First-principles data

Pb₃NiDy₅ (space group P6₃/mcm, #193)
functional: DFT (r2SCAN)
Dy 5d partial density of states at the Fermi level per eV per Dy atom: 1.02
Ni 3d partial density of states at the Fermi level per eV per Ni atom: 0.42
Pb 6s partial density of states at the Fermi level per eV per Pb atom: 0.017
Pb 6p partial density of states at the Fermi level per eV per Pb atom: 0.22

PbSn₄S₂Se₃ (space group Imm2, #44), at 1 GPa
functional: PET-OMat-S (machine-learned potential)
lowest optical-branch frequency at the BZ center (negative for an imaginary mode): -71.31 cm^-1

C₈H₁₀Cl₆Mo₂O₅S (space group P-1, #2)
functional: r2SCAN+rVV10
Mo 4d PDOS per atom integrated over occupied states: 4.0
centroid of the occupied Mo 4d PDOS (E_VBM = 0): -4.18 eV
H 1s PDOS per atom integrated over occupied states: 0.7
centroid of the occupied H 1s PDOS (E_VBM = 0): -4.99 eV
C 2p PDOS per atom integrated over occupied states: 2.9
centroid of the occupied C 2p PDOS (E_VBM = 0): -4.37 eV

Al₂GaP₂Sb (space group I-4m2, #119), -1.2% uniaxial strain along [001]
functional: DFT (r2SCAN)
cell volume per atom: 23.1 Å3/atom

BaMgCoF6 (space group C2/c), (111) surface, ending in F over F and Mg, from the bulk band edges
functional: r2SCAN+U
surface electron affinity: 2.34 eV

GeVO2 (space group C2/m)
functional: r2SCAN+U
average partial charge on germanium by Bader partitioning: 0.66 e
average partial charge on vanadium by Bader partitioning: 1.92 e
average partial charge on oxygen by Bader partitioning: -1.29 e

YbLa2O4I (space group P4/mmm), +3% biaxial strain in the (001) plane
functional: PET-OMat-S (machine-learned potential)
cell volume per atom: 20.5 Å3/atom

rhombohedral InSe(0001)/tetragonal AgGaSe₂(110) stack
functional: r2SCAN+rVV10
work of separation: 0.19 J/m^2
smallest cross-interface atomic separation: 3.37 Å
dipole potential step across the interface: 0.00 eV

GaAuMn₂ (space group P4/mmm, #123)
functional: DFT (r2SCAN)
D(E_F): 0.36 per eV per atom

Ag₄TeSe₃S₂ (space group Cm, #8)
functional: PET-OMat-S (machine-learned potential)
Debye temperature Θ_D from the average sound velocity: 191.5 K

NbCaSi₂O₇ (space group C2, #5)
functional: DFT (r2SCAN)
hull distance: 44 meV atom⁻¹
energy of cohesion: 6.47 eV per atom
crystallographic density D_x: 3.75 g/cm^3

tavorite-type lithium iron fluorosulfate
functional: hybrid DFT (HSE06)
maximum absolute local magnetic moment on Fe (atomic-sphere integration): 3.46 μB

Al₃Ga₄ZnCa₂ (space group C222, #21)
functional: DFT (r2SCAN)
density of states within about 0.4 eV of the Fermi energy: 0.205 states/eV per atom

R-3c InF3(0001) on P41212 SiO2(101)
functional: r2SCAN+rVV10 with HSE06 band edges
VBO (InF₃ relative to SiO₂): -2.86 eV
CBO (InF₃ relative to SiO₂): -3.97 eV

Ga₃Ni₂Sr₂ (space group C2/m, #12)
functional: DFT (r2SCAN)
stiffness coefficient c46: 3.5 GPa

PdBa (space group Cmcm, #63)
functional: DFT (r2SCAN)
0 K compliance matrix element S11: 25.4 1/TPa
0 K compliance matrix element S22: 40.9 1/TPa
0 K compliance matrix element S33: 33.2 1/TPa
0 K compliance matrix element S12: -9.53 1/TPa
0 K compliance matrix element S13: -6.83 1/TPa
0 K compliance matrix element S23: -18.0 1/TPa

CsLi₂O₃H₃ (space group P2₁/m, #11)
functional: DFT (r2SCAN)
hull distance: 0.0 meV atom⁻¹
energy of cohesion: 3.74 eV per atom
crystallographic density D_x: 3.22 g/cm^3

SnPt₈La₂ (space group Amm2, #38)
functional: DFT (r2SCAN)
imaginary dielectric function ε_2 (interband only) at 3 eV: 13
imaginary dielectric function ε_2 (interband only) at 5 eV: 6.9

Al₂ScN₃ (space group P-6m2, #187), +0.75% uniaxial strain along [1-100]
functional: DFT (PBEsol)
strain energy: 0.290 meV atom⁻¹
uniaxial stress (+ tensile, − compressive): 1.203 GPa

AlPdSc₄ (space group F-43m, #216)
functional: DFT (r2SCAN)
D(E_F): 0.84 per eV per atom

InSrI₃ (space group Cmcm, #63)
functional: r2SCAN+rVV10
cell volume per atom: 41.9 Å3/atom

YRhPt2Si2 (space group P-3m1)
functional: DFT (r2SCAN)
mean Y Bader volume: 14.7 Å3
mean Rh Bader volume: 15.0 Å3
mean Pt Bader volume: 24.0 Å3
mean Si Bader volume: 10.9 Å3

SnAg₂BaS₄ (space group I222, #23)
functional: DD-r2SCANH with spin-orbit coupling
calculated E_g: 1.71 eV
experimental value: optical gap 1.77 eV (at room temperature, by diffuse reflectance, on a polycrystalline sample)

In₂CaSr₂As₄ (space group C2/m, #12)
functional: r2SCAN+rVV10
hull distance: 60 meV atom⁻¹
energy of cohesion: 3.62 eV per atom
crystallographic density D_x: 5.11 g/cm^3

Co₃K₂F₈ (space group C2/m, #12)
functional: hybrid DFT (HSE06)
calculated E_g: 4.93 eV

BaZnMo2O8 (space group P-3m1), (10-10) surface, ending in O (out of MoO2) over MoO (out of MoO2) and 2 O, from the bulk band edges
functional: hybrid DFT (HSE06)
surface electron affinity: 4.10 eV

CaAs₂O₆ (space group P-31m, #162), at 300 K
functional: DFT (r2SCAN)
lattice thermal conductivity (κ_l) along [100]: 22 W/mK
lattice contribution to the b-axis thermal conductivity: 22 W/mK
κ_ph ∥ c: 7.8 W/mK

Np₃CdK₄O₁₂ (space group Im-3m, #229)
functional: r2SCAN+U
hull distance: 0.0 meV atom⁻¹
crystallographic density D_x: 6.33 g/cm^3

ZrCuAl2 (space group R-3m)
functional: DFT (r2SCAN)
D(E_F): 0.25 per eV per atom

Rh₂CdS₄ (space group Fd-3m, #227)
functional: DFT (r2SCAN)
hull distance: 0.0 meV atom⁻¹
energy of cohesion: 4.08 eV per atom
crystallographic density D_x: 5.59 g/cm^3

C₁₈H₈N₂ (space group P2₁/c, #14)
functional: r2SCAN+rVV10
stiffness coefficient c11: 16.3 GPa
stiffness coefficient c12: 6.6 GPa
stiffness coefficient c13: 9.0 GPa
stiffness coefficient c22: 15.0 GPa
stiffness coefficient c23: 13.7 GPa
stiffness coefficient c33: 20.4 GPa

Ti4TaRh3 (space group P4/mmm)
functional: DFT (PBEsol)
density of states within about 0.2 eV of the Fermi energy: 1.023 states/eV per atom